| Crystal | Symmetry | System | Theory | Result | measured |
|---|---|---|---|---|---|
| monoclinic B₂NP | Cm, monoclinic | - | PET-OMat-S+D3(BJ) (machine-learned potential) | wavenumber of the lowest-lying optical phonon at the Brillouin zone centre (negative if imaginary) 265.0 1/cm | - |
| tetragonal Zn₂HgSSe₂ | I4̄m2, tetragonal | - | Stillinger-Weber (force field) | wavenumber of the lowest-lying optical phonon at the Brillouin zone centre (negative if imaginary) 74.07 1/cm | - |
| tetragonal AgAuI₂ | I4/mcm, tetragonal | - | PET-OMat-S (machine-learned potential) | wavenumber of the lowest-lying optical phonon at the Brillouin zone centre (negative if imaginary) -91.80 1/cm | - |
| tetragonal Al₂N | I4₁/amd, tetragonal | - | PET-OMat-S (machine-learned potential) | wavenumber of the lowest-lying optical phonon at the Brillouin zone centre (negative if imaginary) 242.4 1/cm | - |
| GaBP2 | R3m | - | PET-MAD-S 1.6 (machine-learned potential) | wavenumber of the lowest-lying optical phonon at the Brillouin zone centre (negative if imaginary) 134.9 1/cm | - |
| tetragonal GeSi₂ | I4̄m2, tetragonal | +0.5% (001) biaxial strain | Tersoff (force field) | wavenumber of the lowest-lying optical phonon at the Brillouin zone centre (negative if imaginary) 149.2 1/cm | - |
| ScAg2 | I4/mmm | - | GGA-PBE | wavenumber of the lowest-lying optical phonon at the Brillouin zone centre (negative if imaginary) 119.4 1/cm | - |
| tetragonal Bi₂O₂Se | I4/mmm, tetragonal | - | GGA-PBEsol | wavenumber of the lowest-lying optical phonon at the Brillouin zone centre (negative if imaginary) 57.80 1/cm | - |
| MnZnTi2O6 | R3 | - | MACE-MPA-0 (machine-learned potential) | wavenumber of the lowest-lying optical phonon at the Brillouin zone centre (negative if imaginary) 125.5 1/cm | - |
| hexagonal SrCuP | P6₃/mmc, hexagonal | - | DFT-LDA | wavenumber of the lowest-lying optical phonon at the Brillouin zone centre (negative if imaginary) 100.4 1/cm | - |
| Cu2InScO4 | R-3m | - | GGA-PBEsol | wavenumber of the lowest-lying optical phonon at the Brillouin zone centre (negative if imaginary) 44.45 1/cm | - |
| trigonal VNbC | P3m1, trigonal | - | GGA-PBEsol | wavenumber of the lowest-lying optical phonon at the Brillouin zone centre (negative if imaginary) 183.2 1/cm | - |
| tetragonal HfNbC₂ | P4/mmm, tetragonal | - | r²SCAN | wavenumber of the lowest-lying optical phonon at the Brillouin zone centre (negative if imaginary) 187.7 1/cm; ab-plane electron-phonon resistivity at 300 K 27.63 μΩ cm; phonon-limited resistivity along the c axis at 300 K 17.46 μΩ cm; electron-phonon coupling strength λ 0.747; conduction-electron mean free path at 300 K 5.014 nm | - |
| half-Heusler TiCoSb | F4̄3m, cubic | +1.2% (001) biaxial strain | GGA-PBEsol | wavenumber of the lowest-lying optical phonon at the Brillouin zone centre (negative if imaginary) 226.1 1/cm; ε_∞ (isotropic average) 20.11; average κ_L at 300 K 21.98 W/(m·K); basal-plane (⊥ c) lattice thermal conductivity at T = 300 K 21.57 W/(m·K); κ_ph ∥ c at 300 K 22.78 W/(m·K); average lattice thermal conductivity of the isotopically pure crystal at 300 K 22.51 W/(m·K) | unstrained TiCoSb (F-43m): thermal conductivity = 19 W/(m K) (polycrystal, 295 K), thermal conductivity = 12 W/(m K) (300 K) |
| cubic LiGa₂Sn | Fm3̄m, cubic | - | GGA-PBEsol | wavenumber of the lowest-lying optical phonon at the Brillouin zone centre (negative if imaginary) 94.75 1/cm | - |
| tetragonal Hf₂TiNbN₄ | I4̄m2, tetragonal | - | GGA-PBEsol | wavenumber of the lowest-lying optical phonon at the Brillouin zone centre (negative if imaginary) 142.3 1/cm | - |